First-principles data

According to r2SCAN, GaRh5Sc4 (P4/mmm, no. 123) has a first-neighbor distance r(Rh–Ga) of 2.66 angstrom and a first-neighbor distance r(Sc–Rh) of 2.76 angstrom. At the r²SCAN with the coupling to phonons level, C2TiV (Fd-3m, no. 227) shows a Sommerfeld constant from r2SCAN with any spin-orbit coupling correction included of 5.62 mJ/(mol K²). According to r²SCAN with HSE06 band edges, a Eu-on-Ag substitution in chalcopyrite silver gallium sulfide (I-42d, no. 122) (optimal growth conditions for forming the defect) (remark: further charges may be stable) has a defect formation energy of the +1 charge state for EF at the valence band edge of 0.08 eV. At the r²SCAN+U+rVV10 level, (NH4)2Fe(C2O4)Cl3·2H2O (P21/m) shows a net magnetic moment μ of 0.0 μ_B/atom. According to r2SCAN, AgAu2In2Ni (C2, no. 5) ((010) plane strained biaxially by +1%) has a longest Au bond length in the first coordination shell of 3.098 angstrom and an out-of-plane strain normal to (010) of -1.151 %. At the r2SCAN level, Ag2InMgS4 (I-4, no. 82) shows a density of electronic states at εF of 0.85 per eV per atom. According to r²SCAN+rVV10, AgSn2As3 (Cc) (at 600 K) has a frequency below which phonons contribute 50% of κL of 24 cm⁻¹ and a frequency below which phonons contribute 90% of κL of 81 cm⁻¹. At the r²SCAN+rVV10 level, BrIInRb (P4/mmm, no. 123) shows an occupation n_4p per Rb atom of 6.0, a mean energy of the filled rubidium 4p states measured from the valence band edge of -10.72 eV, an occupation n_5s per In atom of 1.9, a mean energy of the filled indium 5s states measured from the valence band edge of -3.18 eV, an occupation n_5p per In atom of 0.9 and an occupation n_5p per I atom of 5.5. At the r2SCAN level, rhodium oxyhydroxide (RhO(OH)) (Pmn21, no. 31) shows a single-axis rms displacement u_rms (Rh, 298 K) of 0.049 angstrom, a single-axis rms displacement u_rms (O, 298 K) of 0.063 angstrom and a single-axis rms displacement u_rms (H, 298 K) of 0.120 angstrom. According to PBEsol, CSr3 (Cmme, no. 67) (at a pressure of 1.5 GPa) has a density of states N(E) averaged over approximately EF ± 0.2 eV of 1.073 states/eV per atom. According to r²SCAN+rVV10 shifted to the HSE06 gap, Br5ClCs2Os (I4mm, no. 107) has a long-wavelength refractive index of 2.00, a high-frequency dielectric constant of 3.99, a refractive index at 589 nm of 2.14, a zero-frequency electronic birefringence Δn(0) of 0.039, a birefringence at a wavelength of 589 nm of 0.110 and a direct absorption onset at α = 1 μm⁻¹ of 2.67 eV. When SbCl3F2 (I-4) is measured, the volume is 25.94 Å³/atom (diffraction). At the r²SCAN+rVV10 level, antimony trichloride difluoride (SbCl3F2) (I-4, no. 82) shows an average volume per atom of 24 Å³/atom. At the r²SCAN+SOC level, F6SeSr (R-3m, no. 166) shows a spin splitting ΔEVB of 0.00 meV, a VB spin-splitting coefficient α of 0.00 eV Å, a conduction-electron spin splitting of 0.00 meV and a spin-splitting coefficient α for conduction electrons of 0.00 eV Å. According to r2SCAN, LaO6Ra2Ru (Fm-3m, no. 225) has a calculated minimum direct band gap of 1.24 eV and a calculated fundamental gap including spin–orbit effects of 1.10 eV. At the r2SCAN level, Mg2Ir5InB2 (P4/mbm) shows a magnitude of the In quadrupole coupling constant of 118 MHz, a highest ν_NQR(In) of 19.6 MHz, a boron electric field gradient (Vzz) of 0.39 ×10²¹ V/m², a magnitude of the B quadrupole coupling constant of 0.385 MHz and a highest ν_NQR(B) of 0.194 MHz. In experiments on InI3 (P21/c), the cohesive energy is 2.06 eV per atom (heats of formation) and the formation enthalpy is -56.5 kcal/mol (298 K). In experiments on InI3 (monoclinic, P21/c), the density is 4.69 g/cm³ (298 K). According to r²SCAN+rVV10, indium(III) iodide (InI3) (C2/c, no. 15) has a ΔE_hull of 54 meV atom⁻¹, a cohesion energy of 2.31 eV per atom, a density of 4.53 g cm⁻³ and a formation energy with SOC of -0.551 eV per atom.